{"compound": "Li2IrCu", "space_group": "P-6m2", "method": "DFT (r2SCAN)", "net magnetic moment μ [Bohr magnetons per atom]": 0.00}
{"compound": "BST50", "space_group": "I4mm", "method": "DFT (r2SCAN)", "net magnetic moment μ [Bohr magnetons per atom]": 0.00}
{"compound": "Sr2BiTaO6", "space_group": "Amm2", "method": "DFT (r2SCAN)", "conduction-band effective mass [m_e]": 0.91}
{"compound": "MgSc2O4", "space_group": "Fd-3m", "method": "a hybrid's calculation of manganese's light (HSE06 ΔSCF on r²SCAN+U's structure, scaled to measurement)", "luminescence energy of divalent manganese [eV]": 2.46}
{"compound": "Th2Sn2N2S3", "space_group": "R-3m", "method": "hybrid DFT (HSE06)", "net magnetic moment μ [Bohr magnetons per atom]": 0.00}
{"compound": "HC(NH2)2SnBr3", "space_group": "Amm2", "method": "HSE06 with spin-orbit coupling", "Rashba parameter at the conduction band minimum (HSE06) [eV Å]": 1.18, "Rashba parameter at the valence band maximum (HSE06) [eV Å]": 0.76, "overall single-axis fraction of the CBM spin texture (HSE06) [%]": 99, "difference between the minimum direct gap and the fundamental gap (HSE06+SOC) [eV]": 0.01, "overall weight of one spin axis in the VB-edge spin texture with the HSE06 hybrid functional [%]": 64, "ΔE_valley (VBM, HSE06) [meV]": 0.000}
{"compound": "Ta2BP", "space_group": "R-3m", "system": "(11-20) face, film thickness 10.0 Å", "method": "DFT (r2SCAN)", "density of states within about 0.2 eV of the Fermi energy [states/eV per atom]": 0.309}
{"compound": "TiRhAl2", "space_group": "P3m1", "method": "DFT-PBEsol", "bulk modulus B [GPa]": 125}
{"compound": "pseudocubic cadmium indium selenide", "method": "r²SCAN+rVV10", "crystallographic density Dx [g/cm^3]": 5.46, "decomposition energy (negative if stable) [meV per atom]": -21, "atomisation energy per atom [eV/atom]": 3.20, "expt.": "density 5.54 g/cm³ (tetragonal pseudocubic)"}
{"compound": "RuFe", "space_group": "Pm-3m", "system": "(1 1 0) face, film thickness 10.5 Å", "method": "vdW-DF-cx", "electron work function [eV]": 5.01}
{"compound": "HfTa3Al2C2", "space_group": "P3m1", "method": "DFT (LDA)", "density of states within about 0.2 eV of the Fermi energy [states/eV per atom]": 0.322}
{"compound": "CrB-type YGe", "space_group": "Cmcm", "method": "PBEsol with the coupling to phonons", "electronic heat capacity coefficient γel [mJ/(mol K²)]": 2.84}
{"compound": "ZrSiC2", "space_group": "P3m1", "method": "DFT-PBEsol", "lowest optical phonon frequency at Γ (imaginary shown as negative) [cm^-1]": 165.6}
{"compound": "Ga3AlN4", "space_group": "I-42m", "method": "GFN1-xTB (tight binding)", "mean atomic volume [Å³/atom]": 12.8}
{"compound": "Li2NiW2O8", "space_group": "P-1", "method": "r²SCAN+U", "mean atomic volume [Å³/atom]": 10.3, "expt.": "volume 10.34 Å³/atom (diffraction)"}
{"compound": "RaTeI", "space_group": "Pnma", "method": "r²SCAN+rVV10", "E_form [eV/atom]": -1.73}
{"compound": "Mo6SiGe", "space_group": "Pm-3", "method": "DFT-PBEsol", "E_form [eV/atom]": -0.28}
{"compound": "K2NiRuH6", "space_group": "Fm-3m", "method": "r²SCAN+rVV10", "bulk modulus B [GPa]": 72}
{"compound": "TaNi2Ga", "space_group": "Fm-3m", "method": "DFT-PBEsol", "elastic stiffness c44 [GPa]": 93.00, "Poisson's ratio (Voigt–Reuss–Hill average)": 0.401}
{"compound": "InAl", "space_group": "Fd-3m", "method": "DFT (LDA)", "density of states within about 0.2 eV of the Fermi energy [states/eV per atom]": 0.468}
{"compound": "rock-salt calcium sulfide", "space_group": "Fm-3m", "system": "uniaxial strain ∥ [001]: +2.4%", "method": "WC", "hole effective mass mh* harmonically averaged over directions [m_e]": 0.479}
{"compound": "cubic BAs", "space_group": "F-43m", "system": "+3% biaxial strain in the (001) plane", "method": "DFT-PBEsol", "computed direct band gap [eV]": 2.751, "expt.": "unstrained BAs (F-43m): smallest direct gap 4.12 eV (298 K, ellipsometry)"}
{"compound": "β-strontium cyanamide", "space_group": "R-3m", "method": "DFT (r2SCAN)", "E_form [eV/atom]": -0.98, "expt.": "SrCN2 (phase not stated): formation enthalpy -72.5 kcal/mol (298 K)"}
{"compound": "wurtzite ZnO", "space_group": "P63mc", "system": "+1% biaxial strain in the (0001) plane", "method": "DFT (r2SCAN)", "conduction-band effective mass [m_e]": 0.19, "expt.": "unstrained ZnO (hexagonal (C6v), P63mc): electron mass 0.28 m_e (single crystal)"}